* Na3VO4 (Pmn21): HSE calculated band gap E_g 5.76 eV
* Hf2Ge (hafnium germanide) (I4/mcm, no. 140), at 3 GPa: PW91 calculated band gap E_g 0.00 eV [measured: Hf2Ge (I4/mcm) at ambient pressure: band gap 0 eV (metallic, no gap)]
* Sr2IBrF2 (P4mm): HSE calculated band gap E_g 5.74 eV
* chalcopyrite LiInTe2 (I-42d): HSEsol calculated band gap E_g 2.31 eV [measured: band gap 1.5 eV (tetragonal, direct)]
* HgRh2S4 (mercury rhodium sulfide) (Fd-3m, no. 227): HSE calculated band gap E_g 1.69 eV
* GaAl4P5 (Imm2), on the lattice of GaAl4As5: DFT-LDA calculated band gap E_g 1.65 eV
* ordered PbS0.5Se0.5 (C2/m, no. 12): B3PW91 calculated band gap E_g 0.99 eV [measured: PbS0.5Se0.5 (alloy, Fm-3m): band gap 0.33 eV (300 K)]
* AsTe4I (P3m1, no. 156): HSE calculated band gap E_g 0.74 eV
* RbLi3TiS4 (rubidium lithium titanium sulfide) (I222, no. 23): r²SCANh calculated band gap E_g 3.37 eV
* SrMg4Si (strontium magnesium silicide) (Cmcm, no. 63): r²SCAN calculated band gap E_g 0.00 eV
* zinc-blende ZnS (F-43m, no. 216): HSE06@PBE calculated band gap E_g 3.43 eV [measured: band gap 3.6 eV (sphalerite, at Γ)]
* B2 RuTi, -0.5% biaxial strain in the (001) plane: GGA-PBE calculated band gap E_g 0.00 eV [measured: unstrained RuTi (B2, Pm-3m): band gap 0 eV (a metal, no gap)]
* ZnTe (zinc telluride), +0.8% biaxial strain in the (001) plane: r²SCAN calculated band gap E_g 1.71 eV [measured: unstrained ZnTe (F-43m): band gap 2.3 eV (300 K)]
* orthorhombic ZnCl2(010), 11.7 Å film: HSE06@PBE calculated band gap E_g 5.17 eV
* Sr2BiScO6 (P21/c): GGA-PBE calculated band gap E_g 1.92 eV
* ordered K0.5Li0.5NbO3 (C2, no. 5), +0.8% biaxial strain in the (001) plane: HSE06@PBE calculated band gap E_g 5.57 eV